Simulation summary

| compound | space group | system | functional | remark | result | observed |
|---|---|---|---|---|---|---|
| LiLa2IrO6 | P21/c | - | DFT (r2SCAN) | - | compression modulus 106 GPa | - |
| Ag<sub>3</sub>Ca<sub>2</sub>Ba<sub>3</sub> | Cmcm | - | DFT (r2SCAN) | - | shear elastic modulus 8.9 GPa; Young's modulus E 23.2 GPa; negative ratio of transverse to axial strain 0.31; D<sub>calc</sub> 4.52 g/cm³; bulk modulus B 20.2 GPa; universal anisotropic index 0.78 | - |
| sillenite FeBi<sub>25</sub>O<sub>40</sub> | P23 | (211) surface plane | r2SCAN+U | - | surface energy per unit area 0.54 J m⁻² | - |
| In<sub>2</sub>Ir<sub>4</sub>SrGe<sub>4</sub> | I-42m | - | r2SCAN + spin-orbit coupling | - | r²SCAN energy gap with spin-orbit interaction 0.13 eV | band gap = 0.25 eV (optical) |
| Sn<sub>4</sub>AsTe<sub>2</sub>S | P2/m | - | DFT (r2SCAN) | - | density of electronic states g(E) within roughly 0.4 eV on either side of the Fermi level 0.354 states/eV per atom | - |
| Pt<sub>2</sub>IrCoLa<sub>8</sub> | P2/m | - | DFT (r2SCAN) | - | worst-axis resistivity scaling figure of merit ρ<sub>0</sub> × λ 39.5 ×10⁻¹⁶ Ω m² | - |
| FeAlO<sub>5</sub>P | P2<sub>1</sub>/c | - | r2SCAN+U shifted to the HSE06 gap | - | photon energy at which the direct absorption coefficient reaches 1 μm⁻¹ 4.54 eV; calculated blueshift of the absorption onset from the bandgap 0.60 eV; photon energy at which the direct absorption coefficient reaches 10 μm⁻¹ 6.95 eV; absorption coefficient at 589 nm from direct transitions 0.00 per μm; theoretical maximum power conversion efficiency of a 0.5 μm thick solar cell from direct absorption 0.0 % | - |
| Rb<sub>3</sub>H<sub>6</sub>TeO<sub>6</sub>Cl<sub>3</sub> | R-3c | (11-20) surface plane, Cl termination above 2 Rb, from the bulk band edges | DFT (r2SCAN) | - | surface ionization potential (IP) 6.44 eV | - |
| Y3Ni2Rh7 | R-3m | - | DFT (r2SCAN) | - | ⟨q<sub>Bader</sub>⟩(Y) 1.73 e; ⟨q<sub>Bader</sub>⟩(Ni) -0.11 e; ⟨q<sub>Bader</sub>⟩(Rh) -0.71 e | - |
| NiCuGaAl | F-43m | - | hybrid DFT (HSE06) | - | E<sub>form</sub> -0.37 eV atom⁻¹ | - |
| ZrOs | Pm-3m | - | DFT-LDA | - | total magnetic moment per atom 0.00 μB/atom | - |
| RhPdAgO<sub>4</sub> | Imma | - | r2SCAN + spin-orbit coupling | The undoped crystal's own electrons and holes change the coefficient by 10 μV/K or more up to 10¹⁸ per cm³ at 300 K, up to 10²⁰ at 600 K and up to 10²¹ at 900 K, and the second set's often at heavier doping and lower temperature too. Those values, of which some even have their sign reversed, hang on the gap, and on giving electrons and holes the same relaxation time. r2SCAN usually makes a gap too narrow. HSE06 gives these bands a gap of 1.21 eV | σ<sub>a</sub>/τ (undoped, 300 K) 0.018 ×10¹⁸ per Ω m s; σ<sub>a</sub>/τ (undoped, 600 K) 0.70 ×10¹⁸ per Ω m s; σ<sub>a</sub>/τ (undoped, 900 K) 3.1 ×10¹⁸ per Ω m s; b-axis electrical conductivity per relaxation time σ/τ of the undoped material at 300 K 0.015 ×10¹⁸ per Ω m s; b-axis electrical conductivity per relaxation time σ/τ of the undoped material at 600 K 0.70 ×10¹⁸ per Ω m s; b-axis electrical conductivity per relaxation time σ/τ of the undoped material at 900 K 3.2 ×10¹⁸ per Ω m s | - |
| NpCaCsCl<sub>6</sub> | P-31c | - | r2SCAN+U | - | ⟨q<sub>Bader</sub>⟩(Cs) 0.91 e; ⟨q<sub>Bader</sub>⟩(Ca) 1.60 e; ⟨q<sub>Bader</sub>⟩(Np) 2.12 e; ⟨q<sub>Bader</sub>⟩(Cl) -0.77 e | - |
| CsCl-type KH | - | (001) in-plane biaxial strain of +2.4% | DFT (r2SCAN) | - | static dielectric constant 11.7 | - |
| 8H-ZnS | - | point defect Cu<sub>Zn</sub>, 2b position, fractional coordinates 1/3, 2/3, 0.12 | hybrid DFT (HSE06) | - | trap level E<sub>t</sub> − E<sub>v</sub> (0/−) 1.09 eV; trap depth E<sub>c</sub> − E<sub>t</sub> (0/−) 2.30 eV | ZnS (phase not stated): defect level above the valence band = 1.3 eV (for Cu, acceptor, approximate); ZnS (zinc blende, F-43m): defect level above the valence band = 1.2 eV (for Cu, acceptor) |
| B2 RuV | - | - | DFT (r2SCAN) | - | V phonon band center 203 cm^-1; Ru phonon band center 138 cm^-1 | - |
| LuNi4Al | F-43m | - | HSE12s | - | lowest zone-center optical phonon frequency (negative if imaginary) 106.2 cm^-1 | - |
| PdGe | P2<sub>1</sub>3 | - | HSE12s | - | calculated bandgap energy 0.00 eV | - |
| α-W<sub>2</sub>GdKO<sub>8</sub> | - | (110) surface plane, 3 O termination above W<sub>2</sub>O<sub>2</sub> | DFT (r2SCAN) | - | atom-projected moment m of the Gd atoms closest to the surface 6.88 μB | - |
| PdLa<sub>6</sub>Te<sub>2</sub> | P-62m | - | r2SCAN+rVV10 | - | worst-axis resistivity scaling figure of merit ρ<sub>0</sub> × λ 67.3 ×10⁻¹⁶ Ω m²; spin polarization of the current -3 % | - |
| SiPN<sub>3</sub> | P2<sub>1</sub> | - | hybrid DFT (HSE06) | - | calculated minimum direct band gap 5.90 eV | - |
| CoMg<sub>3</sub>Y | P2<sub>1</sub>/m | - | DFT (r2SCAN) | - | calculated bandgap energy 0.00 eV | - |
| Sr<sub>6</sub>MgHfB<sub>6</sub>O<sub>18</sub> | R-3 | - | hybrid DFT (HSE06) | - | calculated bandgap energy 6.68 eV | - |
| C<sub>12</sub>H<sub>13</sub>NO<sub>8</sub> | P-1 | - | r2SCAN+rVV10 | - | V<sub>zz</sub> at the N nucleus 1.88 ×10²¹ V/m²; η of the EFG at N 0.15; N quadrupolar coupling constant C<sub>Q</sub> (absolute value) 0.927 MHz; highest-frequency N NQR line 0.729 MHz | - |
| Nb<sub>5</sub>Si<sub>3</sub> | I4/mcm | +3% [100] uniaxial strain | PET-OMAD-S (machine-learned potential) | - | elastic strain energy 11.80 meV per atom; applied uniaxial stress (σ > 0 for tension) 7.925 GPa | - |
| MnCd<sub>2</sub>CsI<sub>8</sub> | P-1 | - | r2SCAN+U+rVV10 | - | convex hull distance ΔE<sub>hull</sub> 105 meV per atom; D<sub>calc</sub> 4.85 g/cm³; DFT+SOC formation energy -0.768 eV atom⁻¹ | - |
| Zr2FePdBi2 | I-42d | at 600 K | DFT (r2SCAN) | - | median mean free path of heat carriers 29 nm; median phonon group velocity (heat-carrying modes) 2.2 km s⁻¹; median heat-carrier lifetime 11 ps | - |
| CrLaOS<sub>2</sub> | Pnma | - | r2SCAN shifted to the HSE06 gap | - | RI (long-wavelength limit) 2.68; ion-clamped dielectric constant 7.20; refractive index at 589 nm 2.98; Δn (long-wavelength limit) 0.262; 589 nm birefringence 0.475; photon energy at which the direct absorption coefficient reaches 1 μm⁻¹ 2.53 eV | - |
| PdYAs | Pnma | - | DFT (PBEsol) | - | E<sub>form</sub> -1.25 eV atom⁻¹ | - |
| Ba<sub>2</sub>As<sub>7</sub>I | P2<sub>1</sub>3 | - | hybrid DFT (HSE06) | - | calculated bandgap energy 2.27 eV | - |
| UNa<sub>2</sub>I<sub>6</sub> | R-3 | sheet, 1-layer slab | r2SCAN+D3(BJ) | doubtful: the reference from which the result counts may be unsound | energy of cleavage 0.10 J m⁻² | - |
| CoMo<sub>4</sub>Hf<sub>9</sub> | P6<sub>3</sub>/mmc | - | DFT (r2SCAN) | - | shear elastic modulus 55 GPa; Young's modulus E 148 GPa | - |